First-principles data

Calculations on Li2TaBiO6 in #146 (+3% [0001]/[11-20] shear strain) with DFT-HSE06 yield a threshold energy for strong absorption (10 per micrometer) of 3.563 eV, a R(589 nm) of 15.67 %, an index of refraction n for 589 nm light of 2.311, a 589 nm extinction coefficient of 0.000, an index of refraction n for 193 nm light of 2.681 and a 193 nm extinction coefficient of 0.525.
When Ga2O3 (R-3c) is measured, the refractive index is 2.01 (film, 269 nm, at 633 nm, spectroscopic ellipsometry). With DFT-PBEsol, we obtain for alpha-Ga2O3 (+2.25% [11-20]/[1-100] shear strain) a threshold energy for strong absorption (10 per micrometer) of 4.157 eV, a R(589 nm) of 13.50 %, an index of refraction n for 589 nm light of 2.162, a 589 nm extinction coefficient of 0.000, an index of refraction n for 193 nm light of 2.649 and a 193 nm extinction coefficient of 0.477.
With DFT-PBEsol, we obtain for Sr2CaB6O12 in #148 a threshold energy for strong absorption (10 per micrometer) of 6.623 eV, a R(589 nm) of 7.459 %, an index of refraction n for 589 nm light of 1.751, a 589 nm extinction coefficient of 0.000, an index of refraction n for 193 nm light of 2.243 and a 193 nm extinction coefficient of 0.085.
With DFT-r2SCAN, we obtain for K2PdO2 in #36 a threshold energy for strong absorption (10 per micrometer) of 3.775 eV, an index of refraction n for 589 nm light of 2.273, an index of refraction n for 193 nm light of 0.976 and a 193 nm extinction coefficient of 0.990.